First-principles data

K$_{2}$MnS$_{2}$ in Ibam, #72, under uniaxial strain of +0.75% in the [100] direction | PBEsol | harmonic mean of the directional hole effective masses: 0.943 m0 | largest atomic spin magnetic moment: 4.058 μ_B | strain energy: 0.029 meV per atom | uniaxial tensile stress (negative in compression): 0.168 GPa; vs lab value: unstrained K2MnS2 (orthorhombic K2MnS2 type, Ibam): ordered moment 2.279 μB (single crystal, for Mn, 4 K, single-crystal neutron diffraction)
LaNiRhGaSn in P4/nmm, #129 | r2SCAN | zz component of the Ga electric-field-gradient tensor in its principal axis system: 4.25 ×10²¹ V/m² | quadrupole asymmetry parameter for gallium: 0.00 | Ga quadrupolar coupling magnitude: 17.6 MHz | highest-frequency Ga NQR line: 8.78 MHz | zz component of the Sn electric-field-gradient tensor in its principal axis system: 1.39 ×10²¹ V/m² | quadrupole asymmetry parameter for tin: 0.00
Hf$_{6}$CNO in P312, #149, under uniaxial strain of -3% in the [1$\bar{1}$00] direction | PET-OMAD-S (machine-learned potential) (remark: without LO-TO splitting) | highest optical phonon frequency at Γ: 616 cm^-1
alpha′-Ca(BH$_{4}$)$_{2}$ | r2SCAN | per-atom electron population of the occupied B(2p) states: 2.9 | boron 2p band centre (filled states only, valence band top at zero): -0.95 eV | per-atom electron population of the occupied H(1s) states: 1.0 | hydrogen 1s band centre (filled states only, valence band top at zero): -2.30 eV
La$_{3}$Cu$_{2}$In$_{7}$ in R$\bar{3}$m, #166 | r2SCAN | ħω_p: 3.35 eV | root-mean-square Fermi velocity: 4.81 ×10⁵ m/s | interconnect figure of merit ρλ: 23.7 ×10⁻¹⁶ Ω m² | minimum plasma frequency: 3.03 eV | largest principal value of ω$_{p}$: 3.49 eV | ρλ along the most favorable axis: 22.3 ×10⁻¹⁶ Ω m²
NaSc2BiO6 in R3, at 4 GPa | PBEsol | lowest ω$_{opt}$(Γ) (< 0 if imaginary): 150.6 cm^-1
Ca$_{3}$NiMnO$_{6}$ in R$\bar{3}$c, #167, (11$\bar{2}$0) slab, terminated by 2 Ca, with 2 O beneath | r²SCAN+U | energy of filled surface states above the top of the valence band: 0.39 eV | lowest empty surface level below the bottom of the conduction band: 0.13 eV | isotropic surface stress f (tensile positive): 1.0 N/m
Ga$_{2}$AsBi in R3m, #160 | PET-OMat-S (machine-learned potential) | cell volume per atom: 29 Å^3/atom
RhPd3Ge4 in Pm, neutral Pd interstitial, 32-atom cell | r2SCAN | density of states within about 0.4 eV of the Fermi energy: 0.260 states/eV per atom
Ag$_{6}$Te$_{2}$Se in C2/m, #12 | r2SCAN (remark: has imaginary modes; may be too low, without LO-TO splitting) | maximum phonon wavenumber: 159 cm^-1
Ni$_{2}$V$_{2}$O$_{7}$ in P2$_{1}$/c, #14, 300 K | r²SCAN+U | frequency ω at which the normalized cumulative κ$_{L}$ reaches 50%: 67 cm^-1 | frequency ω at which the normalized cumulative κ$_{L}$ reaches 90%: 118 cm^-1
Y3GaS6 in Cmc21, holes | HSE06 + SOC | peak thermoelectric power factor per relaxation time at 300 K for a thermopower magnitude of 100 μV/K or more: 9.6 ×10¹⁰ W/(m K² s)
3C-SiC, point defect Ni$_{i}$ | r²SCAN with HSE06 band edges (remark: further charges may be stable) | unpaired electron number in the q = +2 state: 2 | unpaired electron number in the q = +1 state: 1 | unpaired electron number in the q = 0 state: 0.00
LiInNpCl6 in P-31c | r²SCAN+U | neptunium site moment: 2.89 μ_B
YP$_{5}$ in P2$_{1}$/m, #11 | r²SCAN + SOC (remark: The undoped crystal's own electrons and holes change the coefficient by 10 μV/K or more up to 10¹⁹ per cm³ at 600 K and up to 10²⁰ at 900 K, and the second set's often at heavier doping and lower temperature too. Those values, of which some even have their sign reversed, hang on the gap, and on giving electrons and holes the same relaxation time. r2SCAN usually makes a gap too narrow. HSE06 gives these bands a gap of 0.70 eV) | Seebeck coefficient S of the undoped material at 600 K: -124 μV/K | Seebeck coefficient S of the undoped material at 900 K: -121 μV/K
CsNa4Cu3F12 in Im-3 | r2SCAN | volume magnetization μ$_{0M}$: 0.086 T | spin polarisation at the Fermi level: 100 %
Mg$_{8}$Ag$_{6}$Zn in R$\bar{3}$, #148 | r2SCAN | partial DOS of Ag 4d states at E$_{F}$ per eV and Ag atom: 0.026 | partial DOS of Zn 3d states at E$_{F}$ per eV and Zn atom: 0.005
Rb₂PdI₂Br₄ in I4/mmm | r²SCAN+rVV10 shifted to the HSE06 gap | direct absorption onset at α = 10 μm⁻¹: 1.52 eV | ideal PCE at 0.5 μm absorber thickness (direct transitions only): 21.7 %
CsMnBiCl$_{6}$ in P312, #149 | LDA (remark: doubtful) | harmonic mean of the directional hole effective masses: 3.641 m0
V$_{4}$Mo$_{3}$Co in P4/mmm, #123 | SCAN+rVV10 | density of states within about 0.2 eV of the Fermi energy: 0.756 states/eV per atom | spin polarization near E$_{F}$: 24.59 % | largest atomic spin magnetic moment: 1.515 μ_B
SmScGe in I4/mmm, #139 | r2SCAN | total magnetic moment without the 4f contribution: 0.97 μB per formula unit | magnetization μ₀M without 4f moments: 0.16 T | spin polarization P at E$_{F}$ (%, excl. 4f moments): 45
CaY2Ag2Au in I4mm | MACE-MPA-0 (machine-learned potential) | bulk modulus B$_{0}$: 51 GPa
Li$_{10}$N$_{3}$At in P$\bar{6}$m2, #187 | r2SCAN | zz component of the N electric-field-gradient tensor in its principal axis system: 0.76 ×10²¹ V/m² | quadrupole asymmetry parameter for nitrogen: 0.44 | N quadrupolar coupling magnitude: 0.375 MHz | highest-frequency N NQR line: 0.322 MHz | zz component of the At electric-field-gradient tensor in its principal axis system: -7.37 ×10²¹ V/m² | quadrupole asymmetry parameter for astatine: 0.00
GdCu$_{3}$Al$_{2}$ in Cmmm, #65 | r2SCAN | bulk modulus B$_{0}$: 112 GPa